DFT results

Within DFT (r2SCAN), Pb on the Sc site in CaScCuS<sub>3</sub> (Cmcm) (1 out of 6) is found to have a cell length a of 3.775 Å, a b-axis length of 12.56 Å, a length of lattice vector c of 9.979 Å, an average bond length at the dopant site (6 nearest neighbors) of 2.867 Å and a lattice volume change on a per-atom basis of 3.894 %.
pyrochlore Lu<sub>2</sub>V<sub>2</sub>O<sub>7</sub> was studied in DFT (r2SCAN), where its cell length a equals 9.899 Å, its calculated density equals 7.722 g/cm3, its mean NN distance equals 1.987 Å, its minimum first-shell distance around Lu equals 2.143 Å and its maximum first-shell bond length around lutetium equals 2.143 Å. In experiments on it, a = 9.94 Å (powder XRD).
Within DFT (r2SCAN), V<sub>4</sub>WRu (Cmmm) is found to have a cell length a of 4.245 Å, a b-axis length of 9.041 Å, a length of lattice vector c of 4.248 Å, a calculated density of 9.954 g/cm3 and a mean NN distance of 2.597 Å.
Within DFT (r2SCAN), double perovskite NaLa<sub>2</sub>RuO<sub>6</sub> (remark: not the ground state) is found to have a cell length a of 5.604 Å, a b-axis length of 5.930 Å and a length of lattice vector c of 9.744 Å. As measured, NaLa2RuO6 (P21/c) has a = 5.596, b = 5.91, c = 8.001 Å (monoclinic double perovskite, 4 K, P21/n setting, neutron powder diffraction, on the paper's own axes).
Pt on the Pd site (site 2 of 3) in NbPd<sub>5</sub> (C2/m) (3.33% Pt doping) was studied in DFT (r2SCAN), where its cell length a equals 4.827 Å, its b-axis length equals 8.363 Å, its length of lattice vector c equals 4.788 Å, its average bond length at the dopant site (12 nearest neighbors) equals 2.781 Å and its lattice volume change on a per-atom basis equals 0.102 %.
Ti<sub>4</sub>CuZn (P4/mmm) was studied in DFT (r2SCAN), where its cell length a equals 2.950 Å, its length of lattice vector c equals 10.78 Å, its calculated density equals 5.670 g/cm3, its mean NN distance equals 2.723 Å and its separation of the closest pair of atoms equals 2.692 Å.
Within rev-vdW-DF2, NiGa2S4 (C2/m) (-1.5% biaxial strain in the (001) plane) is found to have a cell length a of 6.177 Å, a b-axis length of 3.555 Å, a length of lattice vector c of 12.12 Å, a calculated density of 4.073 g/cm3, a mean NN distance of 2.282 Å and a minimum first-shell distance around Ga of 2.240 Å.
Within DFT (r2SCAN), Zr substituting for Nb (next to 4 Nb and 8 Pt) in Nb4RhPt3 (P4/mmm) (1 in 16) is found to have a cell length a of 2.817 Å, a length of lattice vector c of 16.26 Å, an average bond length at the dopant site (12 nearest neighbors) of 2.863 Å and a lattice volume change on a per-atom basis of 0.569 %.